Calculated properties

Within r2SCAN+rVV10, C$_8$H$_{12}$Br$_2$Se (space group C2/c, no. 15) is found to have an energy above the ground-state hull of 82 meV atom⁻¹, an E$_{coh}$ of 4.25 eV/atom and a density of 2.40 g cm⁻³.
Within r²SCAN, Ni$_2$InTe (space group Pbcm, no. 57) is found to have a partial DOS of Ni 3d states at E$_F$ per eV and Ni atom of 0.70, a partial DOS of In 5s states at E$_F$ per eV and In atom of 0.071, a partial DOS of In 5p states at E$_F$ per eV and In atom of 0.29, a partial DOS of Te 5s states at E$_F$ per eV and Te atom of 0.056 and a partial DOS of Te 5p states at E$_F$ per eV and Te atom of 0.49.
La2SnO5 (space group C2/m) was studied in PET-MAD, harmonic, on a structure that the potential relaxed and DFT didn't, where its lowest zone-center optical phonon frequency (MLIP, imaginary shown as negative) equals 95 1/cm, its highest zone-centre mode wavenumber from an ML force field neglecting LO/TO splitting equals 608 1/cm, its phonon ω$_{min}$ over cell-doubling q (ML potential, < 0 if imaginary) equals 45 1/cm, its imaginary soft-mode frequency from an ML potential (most negative value, 0 if none) equals 0 1/cm, its highest phonon wavenumber calculated with a machine-learning force field equals 622 1/cm and its average phonon frequency from a machine-learning interatomic potential equals 295 1/cm.
Within r2SCAN with spin–orbit coupling, FeCoPd$_3$ (space group P2$_1$/m, no. 11) is found to have a Co orbital magnetic moment (spin quantization axis along b) of 0.080 μ_B.
CuCd$_2$InSe$_4$ (space group I-42m, no. 121) was studied in HSE06, where its calculated lowest direct bandgap equals 1.01 eV. Measurements on CuCd2InSe4 (alloy, F-43m) find a band gap of 1.05 eV.
LaAu$_2$GaAl (space group P4/nmm, no. 129) was studied in r²SCAN, where its absorption cross section per unit volume of a small sphere in water from 400 to 700 nm equals 24 μm²/μm³ and its absorption cross section per unit volume of a small sphere in water from 700 to 1350 nm equals 5.2 μm²/μm³.
Within HSE06, C$_8$H$_{10}$CuN$_4$O$_6$ (space group P-1, no. 2) is found to have a calculated energy gap of 3.33 eV.
Within r²SCAN, glassy CoWZrB (atomic ratio Co:W:Zr:B = 67:14:6:13) (remark: a learned potential made the glass) is found to have a density of 10.460 g cm⁻³ and a formation energy of 0.070 eV/atom.
Within r2SCAN+rVV10 with HSE06 band edges, the Ag self-interstitial in chalcopyrite AgAlTe$_2$ (optimal growth conditions for forming the defect) is found to have a defect formation energy of the +1 charge state for E$_F$ at the valence band edge of 0.13 eV, a defect formation energy of the -1 charge state for E$_F$ at the valence band edge of 3.71 eV and a defect formation energy of the -2 charge state for E$_F$ at the valence band edge of 6.55 eV.
Within r2SCAN and r2SCAN+rVV10, ZnGeSe$_2$ (space group P3m1, no. 156) (remark: signs depend on the cell's orientation) is found to have a clamped-ion electro-optic coefficient r$_{51}$ of 2.30 pm/V, a clamped-ion electro-optic coefficient r$_{33}$ of 4.15 pm/V, a clamped-ion electro-optic coefficient r$_{22}$ of -1.88 pm/V and a clamped-ion electro-optic coefficient r$_{13}$ of 1.98 pm/V.
Fe$_{10}$Al$_6$B (space group P-31m, no. 162) was studied in r²SCAN, where its magnetic moment equals 1.36 μB per atom.
A (012) slab of ScHf$_3$Si$_4$ (space group Pm, no. 6) (outermost layer 2 Si, subsurface ScHf) was studied in r²SCAN, where its work function Φ equals 4.19 eV.
Within r2SCAN shifted to the HSE06 gap, Li$_3$IO$_4$ (space group Pmn2$_1$, no. 31) is found to have a refractive index at 589 nm for light polarized along a of 1.95, a refractive index at 589 nm for light polarized along b of 1.96 and a refractive index along the c axis at 589 nm of 1.73.
Vanadium substituting for Cd in wurtzite CdTe (space group P6$_3$mc, no. 186) (sublattice concentration 1/18) was studied in PBEsol+DMFT, where its largest persistent d-electron local moment in the paramagnet equals 2.990 μ_B and its instantaneous d-shell moment (maximum over sites) equals 3.114 μ_B.
Within DD-RSH-CAM, LaScWO6 (space group P312) (on the lattice of LaAlWO6) is found to have a calculated lowest direct bandgap of 6.039 eV.
Within HSE06, CrPa8S17 (space group C2/m) is found to have a calculated lowest direct bandgap of 0.68 eV.